Calculated properties

* BaCo4Sn6 (I-42m): DFT (r2SCAN) states at Fermi level with spin-orbit coupling 0.30 per eV per atom
* TiRhIn (No. 189): DFT (r2SCAN) magnetisation 0.029 T, spin polarisation at Fermi level -1 %
* Rb2Hg2PuTe4 (No. 12): r²SCAN+rVV10 sizes of spin moments (with spin-orbit coupling, Pu) 5.03 μB, net spin moment (with spin-orbit coupling) 5.34 μB per formula unit
* La4Bi2AsP (P2/m): r²SCAN+rVV10 mean Bader charge (La) 1.62 e, mean Bader charge (Bi) -1.49 e, mean Bader charge (As) -1.71 e, mean Bader charge (P) -1.77 e
* BN (boron nitride) (No. 216): r²SCAN+rVV10 shear modulus 405 GPa, Young's modulus 905 GPa [measured: shear modulus 409 GPa (cubic, isotropic average), Young's modulus 900 GPa (cubic, polycrystal, sintered)]
* titanium dioxide-II, at T = 300 K: DFT (r2SCAN) median free path (heat carriers) 21 nm, median speed (heat carriers) 4.1 km/s, median lifetime (heat carriers) 4.1 ps
* Ir3InAl2 (P4/mmm): DFT (r2SCAN) states at Fermi level with spin-orbit coupling 0.30 per eV per atom
* Co6Ga5Al (No. 65): DFT (r2SCAN) volume 11.6 Å³/atom
* Ti2WCu (Fm-3m): DFT (r2SCAN) absorption of a small sphere in water (400 to 700 nm) 11 μm²/μm³, absorption of a small sphere in water (700 to 1350 nm) 3.7 μm²/μm³
* sillenite Bi12TiO20, H_i center: DD-RSH-CAM transition level above valence band (+1/-1) 3.53 eV, transition level below conduction band (+1/-1) 0.64 eV
* C2H2Cl2Cu2N3 (Pnna): r²SCAN+rVV10 electron mass (along b) 3.1 m_e, electron mass (along a) 8.3 m_e, electron mass (along c) 20 m_e
* PbMnO3 (lead manganite) (No. 13): hybrid DFT (HSE06) theoretical band gap 0.00 eV
* La4SiSbN (No. 63): r²SCAN+rVV10 (remark: metallic, and in good metals electrons carry most of the heat) bulk over shear modulus 2.43, longitudinal sound speed 4.14 km/s, transverse sound speed 2.13 km/s, mean sound speed 2.39 km/s, Debye temperature 233 K, minimum lattice thermal conductivity 0.50 W/(m K)
* Y2Co7 (No. 166): DFT (r2SCAN) magnetisation 0.92 T [measured: Y2Co7 (phase not stated): saturation moment per atom 0.822 μB]
* β-tin tungstate: DFT (PBEsol) shear modulus 16 GPa, Young's modulus 38 GPa
* La2RhIrGa (No. 129): DFT (r2SCAN) nearest neighbours (Rh–Ga) 2.50 Å, nearest neighbours (La–Ir) 2.69 Å
* BaYCuTe2Se (No. 63), Nd_Y center, in the growth limit that most favours this defect: r²SCAN+rVV10 with HSE06 band edges formation energy with Fermi level at valence band top (charge 0) 0.10 eV
* BaTi6O12 (No. 2): r²SCAN+U energy above hull 0.0 meV/atom, density 4.43 g/cm³
* CuMnIn2Se4 (No. 121): r²SCAN+rVV10 electrons per atom (filled shells, In 5p) 1.5, electrons per atom (filled shells, Se 4p) 4.7, band centre from the Fermi level (filled shells, Se 4p) -4.69 eV
* Ag5Au6In (No. 71): DFT (r2SCAN) nearest neighbours (Ag–Au) 2.88 Å, nearest neighbours (Ag–Ag) 2.90 Å, nearest neighbours (Au–In) 2.91 Å
* trigonal AlPO4 (10-10) deposited on orthorhombic MgSiN2 (010): r²SCAN+rVV10 work of separation 1.31 J/m², shortest distance across 1.77 Å, interface dipole -1.11 eV
* Ni3AuSn2Sb (No. 8): hybrid DFT (HSE06) theoretical band gap 0.00 eV
* ordered TaSe1.5S0.5 (No. 2): r²SCAN+rVV10 exfoliation energy 21.9 meV/Å², exfoliation energy 75 meV/atom, exfoliation energy from a better stacking 23.6 meV/Å², layer states at Fermi level 0.48 per eV per atom, layer work function 4.87 eV
* YSi2Ge2 (P-3m1): DFT (PBEsol) formation energy -0.21 eV/atom
* MgBeS2 (No. 122), F_S center, in the growth limit that most favours this defect: r²SCAN with HSE06 band edges formation energy with Fermi level at valence band top (charge +1) -1.42 eV, formation energy with Fermi level at valence band top (charge -1) 6.17 eV
* BiB2O4(OH) (No. 144): r²SCAN shifted to the HSE06 gap with spin–orbit coupling onset of direct absorption at 1 per μm 4.36 eV, theoretical onset above band gap 0.04 eV, onset of direct absorption at 10 per μm 4.76 eV, direct absorption at 589 nm 0.00 per μm, efficiency of an ideal solar cell 0.5 μm thick by direct absorption 0.0 %
* TiPd3 (No. 194): DFT (r2SCAN) colour CIELAB (L*) 83, colour CIELAB (a*) 2, colour CIELAB (b*) -1, colour CIELAB (C*) 2
* LaGaO3/AgSbO3 on AgSbO3(001): a dielectric-dependent hybrid with spin–orbit coupling hole barrier from the first layer into the second -0.795 eV, theoretical first layer's gap 5.786 eV, theoretical second layer's gap 1.001 eV
* Ba2Mg2MnF10 (No. 12): r²SCAN+U formation energy -3.82 eV/atom
* Sr2Mg5Ga3 (No. 115): DFT (r2SCAN) width of hyperbolic range 0.00 eV, mean interband ε2 from 800 to 2500 nm 24
* Sc2O3 (scandium oxide) (No. 167): hybrid DFT (HSE06) volume 11.6 Å³/atom [measured: Sc2O3 (Ia-3): volume 11.96 Å³/atom (diffraction)]
* Ga5As3S3 (Pmm2), interstitial H, in the growth that favours it most: r²SCAN with HSE06 band edges formation energy with Fermi level in mid gap 0.85 eV